Calculated properties

r2SCAN and r2SCAN+rVV10 predicts that MgCdTe2 [Pm] has a refractive index for light polarized at θ = 80° from z and φ = 0° from x of 2.360, a refractive index for light polarized at θ = 10° from z and φ = 180° from x of 2.433 and a n (E ∥ b) of 2.506.
r2SCAN+rVV10 shifted to the HSE06 gap gives FeK<sub>2</sub>Se<sub>2</sub> [Ibam, no. 72] a direct absorption edge (α = 10 μm⁻¹) of 1.91 eV and a photovoltaic efficiency limit of a 0.5 μm film from direct optical transitions of 23.0 %.
DFT (r2SCAN) predicts that IrFe<sub>3</sub>Hf<sub>4</sub> [Pmmm, no. 47] has a K<sub>0</sub> of 172 GPa.
DFT (r2SCAN) predicts that Ru<sub>3</sub>ThY<sub>2</sub> [P-3m1, no. 164] has an E<sub>f</sub> of -0.41 eV per atom.
DFT-PBEsol gives Sc<sub>2</sub>YLa<sub>5</sub>O<sub>12</sub> [P1, no. 1] an average electronic part of the relative permittivity of 4.436 and a long-wavelength refractive index n<sub>∞</sub> averaged over polarisation directions of 2.106.
r2SCAN+U+rVV10 predicts that Cs2KCr2Cl7 [I4/mmm] has a magnetization of 0.28 T and a spin polarisation at the Fermi level of 100 %.
r2SCAN+rVV10 with HSE06 band edges gives interstitial Al in BaAl2Te4 [P4/nbm] (remark: further charges may be stable) a ZPL of the conduction-band-to-defect transition (initial charge state +2) of 2.03 eV, a structural relaxation energy after a defect of charge +2 captures an electron of 0.54 eV, a mean phonon energy ħω for electron capture at q = +2 of 22 meV, a lower bound on the HR factor for electron capture at charge +2 of 23.9, a classical electron capture barrier ΔE<sub>b</sub> (initial charge +2) of 1.05 eV and a PL band maximum ħω_max for radiative capture of a CBM electron in charge state +2 of 1.50 eV.
hybrid DFT (HSE06) gives Sr2P7I [P213] an ε<sub>inf</sub> of 6.31, a refractive index (RI) of 2.51, a n<sub>max</sub> − n<sub>min</sub> of 0.000, a sub-bandgap reflectance of 0.185 and an electronic polarizability volume of 37.6 Å³ per formula unit.
hybrid DFT (HSE06) gives ZnLiFrSe<sub>2</sub> [I-4m2, no. 119] a calculated band-gap energy of 2.79 eV.
hybrid DFT (HSE06) predicts that GaCuSiSe<sub>4</sub> [I-4, no. 82] has a calculated smallest direct band-gap energy E<sub>g</sub>,dir of 2.66 eV, a calculated band-gap energy (incl. SOC) of 2.57 eV, a mass density of 4.80 g/cc and a decomposition energy (negative if stable) of 18 meV per atom. As measured, GaCuSiSe4 (tetragonal) has a density of 4.71 g/cm³ (calculated from X-ray cell).
hybrid DFT (HSE06) gives SnTiO<sub>3</sub> [I4/m, no. 87] a calculated smallest direct band-gap energy E<sub>g</sub>,dir of 2.16 eV, a calculated band-gap energy (incl. SOC) of 2.15 eV and a calculated spin-orbit-corrected direct band-gap energy of 2.15 eV. As measured, SnTiO3 (R-3) has a band gap of 1.82 eV (powder, diffuse reflectance).
DFT (r2SCAN) gives wurtzite AgBr a decomposition energy (negative if stable) of 30 meV per atom.
rVV10 gives C<sub>20</sub>H<sub>28</sub>Br<sub>2</sub>O<sub>4</sub> [P2<sub>1</sub>/c, no. 14] a cell volume per atom of 9.4 Å3/atom. In the lab, it shows a volume of 9.72 Å³/atom (100 K, diffraction).
DFT (r2SCAN) gives CuLaCaGe [F-43m, no. 216] a Ca 3d projected DOS at the Fermi level (states/eV per Ca atom) of 0.16, a La 5d projected DOS at the Fermi level (states/eV per La atom) of 0.44, a La 4f projected DOS at the Fermi level (states/eV per La atom) of 0.085, a Cu 3d projected DOS at the Fermi level (states/eV per Cu atom) of 0.027, a Ge 4s projected DOS at the Fermi level (states/eV per Ge atom) of 0.028 and a Ge 4p projected DOS at the Fermi level (states/eV per Ge atom) of 0.14.
DFT (r2SCAN) gives Ga<sub>2</sub>GeO<sub>5</sub> [P-1, no. 2] (temperature: 300) a c-axis lattice thermal conductivity at 300 K from the Boltzmann transport equation with r2SCAN of 10.58 W/(m K).
DFT (r2SCAN) predicts that InAlO3 [P63/mmc] has a mass density of 5.80 g/cc, a decomposition energy (negative if stable) of 32 meV per atom and a cohesive energy E<sub>c</sub> of 5.45 eV per atom.
hybrid DFT (HSE06) gives BeMoF5 [C2/c] a largest absolute integrated magnetization in any Mo atomic sphere of 1.76 μB.
DFT (r2SCAN) gives ZrMnSe<sub>3</sub> [C2/m, no. 12] (temperature: 300 K) a κ<sub>ph</sub> ∥ a of 1.3 W/(m K), a phonon thermal conductivity along b of 1.0 W/(m K) and a lattice thermal conductivity along the c axis of 1.3 W/(m K).
DFT (r2SCAN) gives RhMo<sub>2</sub>B<sub>2</sub> [Immm, no. 71] a net magnetic moment μ of 0.00 μB/atom.
DFT (r2SCAN) predicts that In<sub>2</sub>Zn<sub>2</sub>O<sub>5</sub> [P6<sub>3</sub>/mmc, no. 194] has a hull distance of 97 meV per atom, a cohesive energy E<sub>c</sub> of 4.10 eV per atom and a mass density of 6.30 g/cc.
r2SCAN+U+rVV10 shifted to the HSE06 gap predicts that RhCrBr<sub>6</sub> [C2, no. 5] has a direct absorption edge (α = 1 μm⁻¹) of 2.85 eV, a calculated optical absorption onset relative to E<sub>g</sub> of 0.17 eV, a direct absorption edge (α = 10 μm⁻¹) of 3.10 eV, a direct contribution to the absorption coefficient at 589 nm of 0.00 per μm and a photovoltaic efficiency limit of a 0.5 μm film from direct optical transitions of 6.1 %.
hybrid DFT (HSE06) gives MgCaSiO<sub>4</sub> olivine a cell volume per atom of 12.2 Å3/atom. In experiments on MgCaSiO4 (Pnma), the volume is 12.20 Å³/atom (diffraction).
r2SCANh gives W<sub>4</sub>NiS<sub>8</sub> [P6<sub>3</sub>mc, no. 186] a cell volume per atom of 17.2 Å3/atom.
DFT (r2SCAN) gives Ir<sub>2</sub>CrScSb<sub>2</sub> [Pmn2<sub>1</sub>, no. 31] a density of states at the Fermi level of 0.61 per eV per atom.